Se7S2 in C2, No. 5 | hybrid DFT (HSE06) | calculated VBM–CBM gap 1.82 eV
C14H14BrF3O2 in P-1, No. 2 | hybrid DFT (HSE06) | calculated VBM–CBM gap 4.78 eV
Zn2Mo3O8 in P63mc, on the r2SCAN+U structure | PBE0 | calculated VBM–CBM gap 3.68 eV [experimental value: band gap 1.55 eV (single crystal, photoelectrochemical photocurrent spectrum)]
SnPbPo2 (11-20) surface in R-3m, No. 166, 9.2 Å film | hybrid DFT (HSE06) | calculated VBM–CBM gap 0.73 eV
CoOBr2 in Immm, No. 71 | hybrid DFT (HSE06) | calculated VBM–CBM gap 0.00 eV
BSeS in P-1, No. 2 | HSE06+D3 | calculated VBM–CBM gap 2.84 eV
Co4GaAl3 intermetallic in Pmmm, No. 47 | hybrid DFT (HSE06) | calculated VBM–CBM gap 0.00 eV
zirconium titanium tantalum nitride Zr4TiTaN6 in Amm2, No. 38, +2% biaxial strain in the (100) plane | DFT (PBEsol) | calculated VBM–CBM gap 0.00 eV
Cu2Mg(PO4)2 in P1 | DFT (r2SCAN) | calculated VBM–CBM gap 1.38 eV
SnCdAg2Te2Se2 in Fmm2, No. 42 | hybrid DFT (HSE06) | calculated VBM–CBM gap 0.41 eV
Ti2Ta2GeSi in P4mm | hybrid DFT (HSE06) | calculated VBM–CBM gap 0.00 eV
Ti2V3Rh intermetallic in R-3m, No. 166, on the lattice of Hf2V3Rh | DFT (PBEsol) | calculated VBM–CBM gap 0.00 eV
YTiTaO6 in P-31c | hybrid DFT (HSE06) | calculated VBM–CBM gap 5.09 eV
In4GaPb5 intermetallic in P4/mmm, No. 123 | DFT (PBEsol) | calculated VBM–CBM gap 0.00 eV
lithium silver gallium sulfide LiAgGa2S4 in I-42m, No. 121 | DFT-LDA | calculated VBM–CBM gap 1.46 eV
wurtzite BP in P63mc, +0.8% uniaxial strain along [0001] | vdW-DF3-opt2 | calculated VBM–CBM gap 1.00 eV [experimental value: unstrained BP (zinc blende, F-43m): band gap 2.0 eV]